Calculated properties

Q: What does DFT-r2SCAN give for ZrV3C (Pnma)?
A: The crystal density is 6.54 g/cm^3, the decomposition energy ΔE_d (compound minus competing phases) is 100 meV per atom, the cohesive energy per atom is 5.78 eV/atom and the DOS at E_F is 0.85 per eV per atom.

Q: What does r2SCAN+rVV10 give for NiScAlS4 (Cc)?
A: The crystal density is 3.44 g/cm^3, the decomposition energy ΔE_d (compound minus competing phases) is 43 meV per atom and the cohesive energy per atom is 4.94 eV/atom.

Experiment gives LiH (Fm-3m) a density of 0.77 g/cm³ (293 K, approximate) and a cohesive energy of 2.49 eV per atom (with the zero-point energy taken out).
Q: What does DFT-r2SCAN give for lithium hydride (F-43m)?
A: The crystal density is 0.66 g/cm^3, the decomposition energy ΔE_d (compound minus competing phases) is 52 meV per atom and the cohesive energy per atom is 2.37 eV/atom.

Q: What does DFT-r2SCAN give for dimanganese arsenide (P4/nmm)?
A: The crystal density is 6.52 g/cm^3.